At the r²SCAN with hybrid band edges level, the a-Ge₀.₇Ti₀.₃O₂/4H-SiC interface (remark: a learned potential made the glass) shows a valence-band offset ΔE_v (barrier for holes) of 3.026 eV.
According to r²SCAN, Mg8RhIr2 [Immm] has a λ_dip (reflectance) of 410 nm and a R_min at the reflectivity dip of 47 %.
According to PBEsol, harmonic, cubic GdNi₇O₁₂ [#204] has a lowest non-acoustic phonon frequency at Γ using the PBEsol functional (negative values denote imaginary modes) of 123 1/cm, a highest zone-centre vibrational frequency in PBEsol neglecting LO–TO splitting of 645 1/cm, a lowest phonon frequency at cell-doubling q-points (PBEsol, negative if imaginary) of 76 1/cm, a GGA-PBEsol frequency of the leading phonon instability (negative, 0 if absent) of 0 1/cm, a highest phonon frequency calculated with PBEsol of 645 1/cm and an average phonon frequency (PBEsol) of 363 1/cm.
According to HSE06, monoclinic K₃GaS₃ [#14] has a calculated smallest direct band-gap energy E_g,dir of 3.97 eV and a calculated band gap with SOC of 3.91 eV.
At the r²SCAN+U shifted to the HSE06 gap level, Li4CrAsO6 [C2] shows a photon energy at which the direct absorption coefficient reaches 1 μm⁻¹ of 5.17 eV, a calculated absorption onset energy minus bandgap of 0.30 eV, a photon energy at which the direct absorption coefficient reaches 10 μm⁻¹ of 5.55 eV, a direct optical absorption coefficient α at λ = 589 nm of 0.00 per μm and an ideal solar conversion efficiency of a 0.5 micron thick PV cell without phonon-assisted absorption of 0.0 %.
At the PBEsol+D3(BJ) level, monoclinic LaAuO₂ [#13] shows a calculated energy gap of 1.21 eV.
At the r²SCAN+rVV10 level, Tl2SeBr4Cl2 [I4/mmm] shows a principal component of the electric field gradient at the thallium site of -2.09 ×10²¹ V/m², an EFG asymmetry parameter η at the Tl site of 0.00, a principal component of the electric field gradient at the selenium site of 6.83 ×10²¹ V/m², an EFG asymmetry parameter η at the Se site of 0.00, a principal component of the electric field gradient at the bromine site of 43.1 ×10²¹ V/m² and an EFG asymmetry parameter η at the Br site of 0.03.
According to HSE06, conduction electrons in tetragonal Nd₂O₂Te [#139] has a maximum PF/τ at 300 K of 14 ×10¹⁰ W/(m K² s), a maximum PF/τ at 600 K of 28 ×10¹⁰ W/(m K² s) and a maximum PF/τ at 900 K of 41 ×10¹⁰ W/(m K² s).
At the HSE06 level, orthorhombic Cu₂GeTeS₂ [#44] shows a calculated smallest direct band-gap energy E_g,dir of 1.27 eV, a calculated band gap with SOC of 1.07 eV, a ρ of 5.10 g/cc and a decomposition energy ΔE_d (compound minus competing phases) of 7 meV atom⁻¹.
According to r²SCAN, CuPt4S8 [R-3m] has an average volume of copper atoms by Bader partitioning of 12.1 Å3, an average volume of platinum atoms by Bader partitioning of 16.0 Å3 and an average volume of sulfur atoms by Bader partitioning of 21.5 Å3.
At the r²SCAN level, monoclinic La₅Cu₂Ga₅ [#12] shows a mean Bader charge on lanthanum atoms of 1.30 e, a mean Bader charge on copper atoms of -0.70 e and a mean Bader charge on gallium atoms of -1.02 e.
At the PBEsol level, cubic Zr₂AgGa [#225] shows a wavenumber of the lowest-lying optical phonon at the Brillouin zone centre (negative if imaginary) of 109.8 1/cm.
According to r²SCAN with HSE06 band edges, Hᵢ in orthorhombic La₂SnS₅ [#55] (in the growth environment that most promotes this defect) has a defect formation energy E^f for a mid-gap Fermi level of 0.53 eV.
According to r²SCAN+U, monoclinic K₂Ni₃F₈ [#12] has a square root of the a-axis mean-square displacement of K at 298 K of 0.112 Å, a b-axis RMS displacement of K at 298 K of 0.135 Å, an rms thermal displacement of K atoms parallel to c at 298 K of 0.131 Å, a square root of the a-axis mean-square displacement of Ni at 298 K of 0.104 Å, a b-axis RMS displacement of Ni at 298 K of 0.095 Å and an rms thermal displacement of Ni atoms parallel to c at 298 K of 0.091 Å.
At the r²SCAN level, orthorhombic RhAsS [#31] shows a principal component of the electric field gradient at the sulfur site of 8.49 ×10²¹ V/m², an EFG asymmetry parameter η at the S site of 0.73, an abs(C_Q) for S of 14.3 MHz and a highest NQR transition frequency for S of 7.73 MHz.
At the r²SCAN + SOC level, cubic K₂Sn₂O₃ shows an undoped Seebeck coefficient at 900 K in the density-of-states scattering model of 766 μV/K.
According to rev-vdW-DF2, monoclinic SnTeSe₄ [#12] has a bulk modulus of 31 GPa.
At the r²SCAN level, the 237Np Mössbauer parameters of orthorhombic K₃NpO₄(OH)₂ [#56] shows a δ_IS (Np, rel. to NpAl₂) of -79 mm/s, an e²qQ for Np of -127.68 mm/s, a principal component of the electric field gradient at the neptunium site of -65.3 ×10²¹ V/m² and an EFG asymmetry parameter η at the Np site of 0.16.
According to r²SCAN, monoclinic Ti₄W₂Al₃C₃ [#15] has a free-carrier plasma frequency of 2.89 eV, a root-mean-square Fermi velocity of 3.67 ×10⁵ m/s, a ρλ of 23.3 ×10⁻¹⁶ Ω m², a minimum plasma frequency of 1.65 eV, a max. plasma freq. of 3.47 eV and a ρλ product along the best axis of 16.8 ×10⁻¹⁶ Ω m².
According to PBEsol, orthorhombic ordered In₀.₅Ga₀.₅P₀.₅As₀.₅ [#25] (-2.4% [001] uniaxial strain) has an average volume per atom of 23.8 Å3/atom.
According to r²SCAN+U, trigonal Ba₂Ti₂F₁₁ [#154] has an average volume of barium atoms by Bader partitioning of 23.9 Å3, an average volume of titanium atoms by Bader partitioning of 7.3 Å3 and an average volume of fluorine atoms by Bader partitioning of 14.4 Å3.
At the r²SCAN level, monoclinic Mo₃Rh₆Pt [#11] shows an electronic density of states N(E_F) with SO coupling of 0.82 per eV per atom.
At the r²SCAN+rVV10 with HSE06 band edges level, Fm-3m Al(100) on Pm-3m PbTiO3(100) (remark: this method failed a lab check: a barrier's change between two metals on one substrate) shows an electron injection barrier of 0.150 eV and a hole injection barrier of 2.56 eV.
According to r²SCAN+U, rhombohedral Ni₃MnO₆ [#146] has a net spin moment of 0.10 μB per atom.
According to r²SCAN, triclinic Ba₄Sr₉Ca₂ [#2] has an average volume per atom of 56.2 Å3/atom.
According to r²SCAN+SOC, orthorhombic BaSrAu₃Ge₄As [#25] has an average volume per atom of 22.3 Å3/atom.
At the r²SCAN+U level, orthorhombic VSb₂O₅ [#62] shows an average volume per atom of 15.1 Å3/atom. Measurements on it find a volume of 14.77 Å³/atom (diffraction).
At the r²SCAN+rVV10 level, monoclinic Bi₂AlTe₂BrCl₄ [#15] shows a ∂E_g/∂p of 18.9 meV/GPa, a calculated slope of E_g versus the natural logarithm of volume of -0.41 eV, a calculated change in the smallest direct energy gap per unit volumetric strain of -0.33 eV and an inverse volume compressibility of 21.7 GPa.
At the r²SCAN level, rhombohedral LuTeF [#166] shows an average volume per atom of 23.1 Å3/atom.
According to r²SCAN, cubic U₃Pt₃Sn₄ [#220] has a net spin moment of 0.00 μB per atom.
According to r²SCAN+rVV10, the (110) surface of Hg2CdS3 [Cmc21] (ending in HgCdS2 over Hg2S2) has a change in distance of the outermost S atoms from the slab midplane on relaxation of 0.10 Å, a change in distance of the outermost Cd atoms from the slab midplane on relaxation of -0.61 Å and a change in distance of the outermost Hg atoms from the slab midplane on relaxation of -0.20 Å.
At the r²SCAN level, trigonal La₆RhIr [#163] shows an average volume per atom of 35.4 Å3/atom.